1. tetragonal Mg$_4$P$_2$IBr (I$\bar{4}$): r2SCAN+rVV10 formation enthalpy -0.9 eV/atom
2. trigonal Ti$_3$Co$_2$Ni (P$\bar{3}$m1): r2SCAN + SOC spin magnetisation 0.06 T
3. SrHf(BO3)2 (R-3), (01-12) surface: r2SCAN+rVV10 surface ionisation potential from a semi-local functional 7.73 eV, surface electron affinity (semilocal DFT) 1.88 eV
4. Sr3Ga2S6 (C2/c): r2SCAN electron Fröhlich coupling constant 2.67, electron polaron binding energy 82 meV, electron effective mass including polaronic renormalisation 1.5 m_e, Fröhlich α (holes) 3.02, h⁺ polaron binding energy 94 meV, polaron effective mass m$_p$* (holes) 2.3 m_e
5. hexagonal BaZnGe (P6$_3$/mmc): r2SCAN average volume per atom 28 A^3/atom [expt.: volume 27.68 Å³/atom (diffraction)]
6. rhombohedral CeY$_3$Pa$_4$C$_8$ (R$\bar{3}$m), (01$\bar{1}$2) slab: r2SCAN surface formation energy 1.1 J m⁻²
7. trigonal CsHgTlCl$_6$ (P312), under uniaxial strain of +2% in the [11$\bar{2}$0] direction: MVS (remark: doubtful) hole eff. mass (directional harmonic avg.) 8.370 m_e
8. cubic TiTaCr$_4$ (F$\bar{4}$3m): WC density of states within about 0.2 eV of the Fermi energy 0.630 states/eV per atom
9. trigonal Ga$_8$N$_4$As$_3$Sb (P3m1): PET-OMAD-S (machine-learned potential) formation enthalpy -0.1 eV/atom
10. Mg4P6N12S (I-43m), Al on Mg's site: r2SCAN with HSE06 band edges transition level ε(+1/−1) measured from the VBM 5.33 eV, transition level ε(+1/−1) measured down from the CBM 1.03 eV, transition level ε(−1/−3) measured from the VBM 6.26 eV, transition level ε(−1/−3) measured down from the CBM 0.10 eV
11. orthorhombic AuSn$_3$As$_2$ (Immm): r2SCAN arsenic electric field gradient (V$_{zz}$) -1.88 ×10²¹ V/m², EFG asymmetry parameter η at the As site 0.35, modulus of the arsenic nuclear quadrupole coupling e²Qq/h 14.2 MHz, highest As NQR frequency 7.22 MHz
12. ZrTi2Ga4 (I4/mmm): r2SCAN √⟨u²⟩ per Cartesian component for Zr at 0 K 0.039 Å, √⟨u²⟩ per Cartesian component for Ti at 0 K 0.041 Å, √⟨u²⟩ per Cartesian component for Ga at 0 K 0.042 Å
13. monoclinic Ag$_4$GaTa$_3$O$_{12}$ (P2$_1$/m): r2SCAN bulk modulus B$_0$ 198 GPa
14. m-hafnia, Sr on the Hf site paired with W on the Hf site (Sr$_{\mathrm{Hf}}$–W$_{\mathrm{Hf}}$): HSE06 metastable transition level ε(+1/0) measured from the VBM 0.73 eV, metastable donor ionization energy (+1/0) 4.96 eV
15. hexagonal lithium iodide (LiI) (P6$_3$/mmc): r2SCAN+rVV10 computed E$_{gap}$ 5.1 eV [expt.: LiI (Fm-3m): band gap 5.9 eV]
16. monoclinic LiSc$_2$TaO$_6$ (P2$_1$/c): r2SCAN D$_{calc}$ 5.637 g/cm³, avg. NN distance r$_{NN}$ 1.983 Å, cell length a 5.070 Å, b-axis lattice constant 5.281 Å, lattice constant c 9.461 Å, interaxial angle β in the conventional cell 119.6 deg
17. hexagonal Ni$_6$CuSn (P$\bar{6}$m2): r2SCAN slope of ln(magnetic moment) vs. ln(volume) 1.96, incompressibility K 186 GPa
18. monoclinic Nb$_3$P$_4$ (C2): r2SCAN+rVV10 formation enthalpy -0.6 eV/atom
19. LaZrSe3 (Cmcm): r2SCAN+rVV10 resistivity–mean free path product along the worst axis 172 ×10⁻¹⁶ Ω m²
20. AgCuBr4 (C2/c): r2SCAN+rVV10 hull distance 11 meV/atom, atomization energy per atom 2.56 eV/atom, D$_{calc}$ 5.05 g/cm³
21. Ba3Pd2Zn4 (C2/m): r2SCAN imaginary part of the dielectric constant due to interband transitions at 0.5 eV 73, imaginary part of the dielectric constant due to interband transitions at 0.75 eV 45, imaginary part of the dielectric constant due to interband transitions at 1 eV 33, imaginary part of the dielectric constant due to interband transitions at 1.25 eV 22, imaginary part of the dielectric constant due to interband transitions at 1.5 eV 19, imaginary part of the dielectric constant due to interband transitions at 2 eV 12
22. monoclinic V$_{10}$Fe (C2/m): r2SCAN volume magnetization μ$_{0M}$ 0.13 T, spin polarisation at the Fermi level 1 %
23. ZnInGeSb3 (Cm): r2SCAN+rVV10 formation enthalpy -0.1 eV/atom
24. Ni5Sb (Cmmm): PET-OMat-S (machine-learned potential) Voigt–Reuss–Hill shear modulus 64.00 GPa, Young's modulus (Voigt–Reuss–Hill average) 171.8 GPa, ν (Hill average) 0.342, polycrystalline longitudinal sound velocity 5.306 km s⁻¹, transverse sound velocity v$_t$ of the polycrystalline aggregate 2.600 km s⁻¹, Debye temperature derived from elastic moduli 378.3 K
25. cubic Hg$_3$In$_2$ (I$\bar{4}$3d): r2SCAN computed E$_{gap}$ 0.0 eV
26. cubic IrAl$_2$ (Fm$\bar{3}$m): rev-vdW-DF2 magnetic moment per atom 0.0 μB/atom
27. tetragonal MgTl$_2$SnS$_4$ (I$\bar{4}$2m): AK13 hole eff. mass (directional harmonic avg.) 0.891 m_e
28. MgRuCuZn (Pmmm): r2SCAN real part of the dielectric constant at a wavelength of 633 nm 7.5, optical dielectric constant (imaginary part, 633 nm) 18
29. rhombohedral Cs$_6$OCl$_4$ (R$\bar{3}$c), positive charge carriers (holes): HSE06 + SOC (remark: The holes are so heavy that they may hop rather than move in bands, which the calculation assumes) S at carrier concentration 1e+18 cm⁻³ and T = 600 K 817 uV/K, S at carrier concentration 1e+19 cm⁻³ and T = 600 K 618 uV/K, S at carrier concentration 1e+20 cm⁻³ and T = 600 K 419 uV/K, S at carrier concentration 1e+21 cm⁻³ and T = 600 K 216 uV/K
30. orthorhombic RuSbP (Pmn2$_1$): r2SCAN effective electron mass in the b direction 0.45 m_e, m$_e$* along a 0.91 m_e, electron effective mass along the c axis 2.1 m_e
31. yttrium orthoferrite (001) (Pnma) on aluminum phosphide (110) (F$\bar{4}$3m): r2SCAN+rVV10 with HSE06 band edges hole barrier from YFeO$_3$ into AlP -1.90 eV, electron barrier from AlP into YFeO$_3$ -0.53 eV
32. tetragonal Sc$_5$PS$_4$ (I4/m), (310) slab: r2SCAN work function φ 2.8 eV